formula & method & volume of the unit cell [Å³] \\
\hline
C10H7F2O2 (P-1, 42 atoms per cell, 203 K, diffraction) & experiment & 425.6 \\
Sc2O3 (cubic, Ia-3, 80 atoms per cell, X-ray diffraction) & experiment & 952.8 \\
BaBiO3 (cubic double perovskite, Fm-3m, 40 atoms per cell, 1025 K, labelled BaBiO3-x, no oxygen deficiency found, neutron powder diffraction) & experiment & 678.5 \\
V2Ni3O8 (Cmce, Z = 4, 299 K, diffraction) & experiment & 556.5 \\
C12Br10O (P-1, 46 atoms per cell, 100 K, diffraction) & experiment & 939 \\
ZnMn2O4 (hetaerolite, I41/amd, 28 atoms per cell) & experiment & 302.5 \\
K3HgN5O11 (Pnma, Z = 4, diffraction) & experiment & 1190 \\
HfBe2 (AlB2 type, P6/mmm, 3 atoms per cell) & experiment & 39.23 \\
ThCu3Mn4O12 (CaCu3Mn4O12 type, Im-3, Z = 2) & experiment & 398.9 \\
KBr (Fm-3m, Z = 4) & experiment & 285.7 \\
Cs2PtBr6 (K2PtCl6 type, cubic, Fm-3m, Z = 4, X-ray powder diffraction) & experiment & 1201 \\
FeCr2S4 (spinel, Fd-3m, 56 atoms per cell) & experiment & 999.4 \\
C6H4O4N3Cl (P21, Z = 2, 100 K, diffraction) & experiment & 397 \\
NpTe (Fm-3m, 8 atoms per cell, 300 K) & experiment & 238.1 \\
Na4Br2O (I4/mmm, 14 atoms per cell, X-ray diffraction) & experiment & 304.7 \\
LiCaFeF6 (P-31c, Z = 2, powder X-ray diffraction) & experiment & 222.8 \\
H5PbC4S2N (P-1, Z = 2, diffraction) & experiment & 330.3 \\
Ni3TeO6 (R3, hexagonal axes, 30 atoms per cell, 292 K, X-ray diffraction) & experiment & 311.2 \\
Tb2Ni2In (orthorhombic Mn2AlB2-type, Cmmm, 10 atoms per cell, 1.55 K, powder neutron diffraction) & experiment & 203.9 \\
AgAlS2 (I-42d, Z = 4, experiment) & experiment & 331.5 \\
BaMg2Sb2 (P-3m1, Z = 1, polycrystal, powder X-ray diffraction) & experiment & 160 \\
SiAg8S6 (Pna21, 60 atoms per cell, diffraction) & experiment & 1175 \\
InAgS2 (R-3m, hexagonal axes, 12 atoms per cell, diffraction) & experiment & 237.1 \\
CoH13C6N2Cl3 (P21, Z = 2, 293 K, diffraction) & experiment & 513.6 \\